According to DFT (PBE), Li3Ga2 (R-3m, #166) (+3.6% shear deformation between [0001] and [11-20]) has a theoretical bandgap energy of 0.00 eV.
At the r2SCAN+U level, double perovskite Sr2MnUO6 shows a theoretical bandgap energy of 1.23 eV.
At the hybrid DFT (HSE06) level, BaZnSbF (P4/nmm) shows a theoretical bandgap energy of 0.13 eV.
At the r2SCAN+rVV10 level, GdMn2 (Fd-3m) shows a theoretical bandgap energy of 0.00 eV.
At the DFT (PBE) level, alpha-quartz SiO2 (P3121) shows a theoretical bandgap energy of 6.20 eV. Experiment gives it a band gap of 9.0 eV (quartz, approximate).
According to hybrid DFT (HSE06), thorium diselenide (ThSe2) (Amm2, #38) has a theoretical bandgap energy of 0.96 eV.
According to r2SCANh, KRbInNaCl6 (F-43m) has a theoretical bandgap energy of 4.61 eV.
At the PBE+rVV10L+U level, MgGeN2 (R-3m) shows a theoretical bandgap energy of 2.43 eV. In the lab, MgGeN2 (Pna21) shows a band gap of 4.28 eV (film, optical transmittance).
At the DFT (r2SCAN) level, IrCu (P4/mmm, #123) (lattice fixed to that of NiCu) shows a theoretical bandgap energy of 0.00 eV.
At the GW (G0W0 from HSE06) level, cadmium silicon arsenide (CdSiAs2) (Pna21, #33) (start: HSE06) shows a theoretical bandgap energy of 1.88 eV. In experiments on CdSiAs2 (I-42d), the band gap is 1.6 eV.
According to HSE06+D3, NaCaSb (Pnma, #62) has a theoretical bandgap energy of 1.68 eV.
At the HSE06+D3 level, selenium oxybromide (SeOBr2) (P-1, #2) shows a theoretical bandgap energy of 3.19 eV.
According to DD-r2SCANH with spin-orbit coupling, PbLa2Se4 (I-42d, #122) has a theoretical bandgap energy of 2.32 eV. As measured, PbLa2Se4 (I-43d) has a band gap of 1.26 eV (p-type).
At the hybrid DFT (HSE06) level, sphene (calcium titanium silicate) (C2/c, #15) shows a theoretical bandgap energy of 4.69 eV.
According to HSE06 with spin-orbit coupling, thallium bismuth sulfide (TlBiS2) (R-3m, #166) has a theoretical bandgap energy of 0.26 eV. As measured, it has a band gap of 0.4 eV.
According to hybrid DFT (HSE06), KYTe2 (R-3m, #166) has a theoretical bandgap energy of 1.95 eV.
According to MS2, CuSb2Au (Cmmm) (on the lattice of AgSb2Au) has a theoretical bandgap energy of 0.00 eV.
At the hybrid DFT (HSE06) level, Hf3Pt4Sb4 (I-42m) shows a theoretical bandgap energy of 1.28 eV.
At the DFT (PBEsol) level, LiGaAsCl (I212121, #24) (pressurized to 6 GPa) shows a theoretical bandgap energy of 0.90 eV.
According to DFT (PBEsol), Mg2La (Fd-3m, #227) has a theoretical bandgap energy of 0.00 eV. In the lab, Mg2La (Fd-3m) shows a band gap of 0 eV (C15, a metal, no gap).
At the hybrid DFT (HSE06) level, Rb2CuInI6 (R3, #146) shows a theoretical bandgap energy of 1.57 eV.
At the DFT (r2SCAN) level, TiCH (F-43m, #216) shows a theoretical bandgap energy of 0.00 eV.
At the r2SCAN+rVV10 level, antiperovskite Sr3SbN shows a theoretical bandgap energy of 0.51 eV. Experiment gives it a band gap of 1.15 eV (powder, diffuse reflectance).
At the DFT (LDA) level, NbW2MoSe8 (Pmm2, #25) (+1% axial strain in the [001] direction) shows a theoretical bandgap energy of 0.00 eV.